DFT results

Q: What does G0W0@r²SCAN give for AlTaO4 in P2/c?
A: The theoretical band gap by G0W0 is 5.99 eV.

Q: What does DFT (r2SCAN) give for Ti3CSb in Cmcm?
A: The interband ε2 (0.5 eV) is 54, the interband ε2 (0.75 eV) is 43, the interband ε2 (1 eV) is 32, the interband ε2 (1.25 eV) is 27, the interband ε2 (1.5 eV) is 21 and the interband ε2 (2 eV) is 15.

Task: estimate the DFT (r2SCAN) result for Li2AgHgF6 in P1.
Answer: net moment 0.0 μB/atom

Q: What does DFT (r2SCAN) give for Zr5Fe3 intermetallic in P4/mmm?
A: The resistivity times mean free path along worst axis is 20.1 ×10⁻¹⁶ Ω m² and the spin polarisation of current is 33 %.

Q: What does DFT (r2SCAN) give for MnIr6Al5 in Cmmm?
A: The field gradient Vzz (Mn) is -0.41 ×10²¹ V/m², the field gradient's asymmetry (Mn) is 0.67, the quadrupole coupling size (Mn) is 3.30 MHz and the highest NQR line (Mn) is 0.922 MHz.

Q: What does r²SCAN+rVV10 give for (SiO2)0.675(Na2O)0.325 glass (remark: a learned potential made the glass)?
A: The harmonic heat capacity (100 K) is 0.374 J/(g K), the harmonic heat capacity (150 K) is 0.542 J/(g K), the harmonic heat capacity (200 K) is 0.667 J/(g K), the harmonic heat capacity (250 K) is 0.764 J/(g K), the harmonic heat capacity (300 K) is 0.842 J/(g K) and the harmonic heat capacity (400 K) is 0.956 J/(g K).

Q: What does DFT (r2SCAN) give for Y2IrAuIn4 in Amm2?
A: The states at Fermi level with spin-orbit coupling is 0.37 per eV per atom.

Q: What does PET-OMAD-S (machine-learned potential) give for eta-InCu2 in P6_3/mmc?
A: The energy of formation is 0.1 eV/atom.
In the lab, it shows a formation enthalpy of -24 kJ/mol (η).

Task: estimate the DFT (r2SCAN) result for Ta5Mo4Ir intermetallic in P4/mmm.
Answer: states at the Fermi level per eV per atom of its element (Ta 5d) 0.30, states at the Fermi level per eV per atom of its element (Mo 4d) 0.51 and states at the Fermi level per eV per atom of its element (Ir 5d) 0.62

Task: estimate the DFT (r2SCAN) result for ZnZrS3O12 in R3c (remark: has imaginary modes; without LO-TO splitting).
Answer: top optical phonon 1361 cm-1

Task: estimate the DFT (r2SCAN) result for Zr4Rh4BiSb3 in P-43m (remark: doubtful).
Answer: mean electronic relative permittivity 15.59 and long-wavelength refractive index (mean over directions) 3.949

Task: estimate the r²SCAN with HSE06 band edges result for V_{Ca} in calcium hafnium oxide (Ca2Hf7O16) in R-3 (optimal growth conditions for forming the defect).
Answer: formation energy with Fermi level at valence band top (charge +4) 2.62 eV, formation energy with Fermi level at valence band top (charge +2) 2.33 eV, formation energy with Fermi level at valence band top (charge +1) 2.88 eV, formation energy with Fermi level at valence band top (charge -1) 4.92 eV and formation energy with Fermi level at valence band top (charge -2) 6.20 eV

Task: estimate the DFT (r2SCAN) result for calcium bismuth tantalum oxide (CaBi2TaO8) in Cmmm.
Answer: colour CIELAB (L*) 49, colour CIELAB (a*) -3, colour CIELAB (b*) -5 and colour CIELAB (C*) 6

Q: What does r²SCAN+rVV10 give for TaBSe in P-3m1?
A: The bulk modulus is 77 GPa.

Q: What does PET-OMAD-S+D3(BJ) (machine-learned potential) give for alpha-lithium iodate ((0001) in-plane biaxial strain of +0.8%)?
A: The lowest optical phonon at the zone centre (negative if imaginary) is 137.8 cm⁻¹, the mean lattice thermal conductivity at 300 K is 3.261 W/(m K), the lattice thermal conductivity across the c axis at 300 K is 2.908 W/(m K), the lattice thermal conductivity along the c axis at 300 K is 3.967 W/(m K) and the mean lattice thermal conductivity at 300 K with a single isotope of each element is 3.266 W/(m K).
As measured, unstrained LiIO3 (P63) has a thermal conductivity of 0.65 W/(m K) (along c, 300 K) and a thermal conductivity of 0.65 W/(m K) (along c, 298 K). As measured, unstrained LiIO3 (α, P63) has a thermal conductivity of 1.27 W/(m K) (single crystal, in the basal plane).

Q: What does r²SCAN+rVV10 with HSE06 band edges give for GeI2/HfSSe bilayer?
A: The electron barrier from the lower sheet into the upper is 1.18 eV.